Calculated properties

According to r²SCAN, ScPd3Au4 [Immm] has a cell volume per atom of 16.6 A^3/atom.
At the r2SCAN+rVV10 level, SrNb2O6 [C2/c] shows a cell volume per atom of 12.7 A^3/atom. When SrNb2O6 (P21/c) is measured, the volume is 13.18 Å³/atom (diffraction).
At the HSE level, Rb2KIrO6 [Fm-3m] shows a cell volume per atom of 17.7 A^3/atom.
At the r2SCAN+U level, Ca3Cu2V3O12 [Fddd] shows a cell volume per atom of 11.9 A^3/atom.
At the r²SCAN level, Ga3AlN2As2 [P3m1] shows a cell volume per atom of 16.3 A^3/atom.
At the GGA-PBEsol level, Ag2SnP2 [P-3m1] shows a cell volume per atom of 19.1 A^3/atom.
At the HSE level, PdPt3Ag [C2/c] shows a cell volume per atom of 15.4 A^3/atom.
According to r²SCAN, rhodochrosite (MnCO3) [R-3c] has a cell volume per atom of 10.2 A^3/atom. Experiment gives it a volume of 10.32 Å³/atom (diffraction).
According to MACE-MPA-0 (machine-learned potential), Sr2AlNbO6 [Fm-3m] (ε_biax = +1% in the (001) plane) has a cell volume per atom of 12.4 A^3/atom.
According to r²SCAN, ScAu [P21/m] has a cell volume per atom of 19.9 A^3/atom. As measured, ScAu (Pm-3m) has a volume of 19.14 Å³/atom (diffraction).
At the r²SCAN level, Y2RuAl3 [R-3m] shows a cell volume per atom of 19.1 A^3/atom.
According to r2SCAN+rVV10, CsCl-type TlBr [Pm-3m] has a cell volume per atom of 30.7 A^3/atom. Measurements on TlBr (Pm-3m) find a volume of 31.52 Å³/atom (diffraction).